copper aluminium ditelluride (CuAlTe$_{2}$) (P-4m2, No. 115) was studied in r2SCAN, where its ΔH$_{f}$ equals -0.4 eV per atom.
Within PBEsol, SrAs (P-6m2, No. 187) is found to have a ΔH$_{f}$ of -1.1 eV per atom.
Within r2SCAN+U, BaCrReO6 (F-43m) is found to have a ΔH$_{f}$ of -2.3 eV per atom.
Within r2SCAN, RbCuHgF$_{6}$ (Cccm, No. 66) is found to have a ΔH$_{f}$ of -2.0 eV per atom.
Within r2SCAN+rVV10, potassium pentafluorodistannate(II) (KSn$_{2}$F$_{5}$) (P-1, No. 2) is found to have a ΔH$_{f}$ of -2.6 eV per atom.
Within r2SCAN, TiVC$_{2}$ (P6$_{3}$/mmc, No. 194) (spin-unpolarized) is found to have a ΔH$_{f}$ of -0.7 eV per atom.
Within r2SCAN, Sr$_{3}$Au$_{2}$O$_{6}$ (P1, No. 1) is found to have a ΔH$_{f}$ of -1.8 eV per atom.
Within PBE, tungsten(IV) selenide (WSe$_{2}$) (Pnma, No. 62) is found to have a ΔH$_{f}$ of -0.5 eV per atom. Experiment gives WSe2 (P63/mmc) a formation enthalpy of -190 kJ/mol (at 298 K).
Within r2SCAN, IrSiAs$_{3}$ (P2$_{1}$, No. 4) is found to have a ΔH$_{f}$ of -0.3 eV per atom.
zinc-blende cadmium(II) selenide was studied in MACE-MPA-0 (machine-learned potential), where its ΔH$_{f}$ equals -0.6 eV per atom. In the lab, CdSe (P63mc) shows a formation enthalpy of -143 kJ/mol (298 K, experimental value quoted from handbooks).
PdK₂I₃Br₃ (R3m, No. 160) was studied in r2SCAN, where its ΔH$_{f}$ equals -1.0 eV per atom.
La2Fe3Co4 (R-3m) was studied in PBE, where its ΔH$_{f}$ equals 0.0 eV per atom.
Within r2SCAN+rVV10, Sr$_{4}$Ag$_{2}$C$_{6}$Se$_{5}$ (R32, No. 155) is found to have a ΔH$_{f}$ of -1.1 eV per atom.
LuOs$_{2}$Ge$_{2}$ (I4/mmm, No. 139) was studied in r2SCAN, where its ΔH$_{f}$ equals -0.4 eV per atom.
CuMnCr$_{2}$O$_{6}$ (P1, No. 1) was studied in r2SCAN, where its ΔH$_{f}$ equals -1.9 eV per atom.
lanthanum dodecaboride (LaB$_{12}$) (Fm-3m, No. 225) was studied in r2SCAN (remark: doubtful: it includes the strain energy of another functional's geometry), where its ΔH$_{f}$ equals -0.2 eV per atom.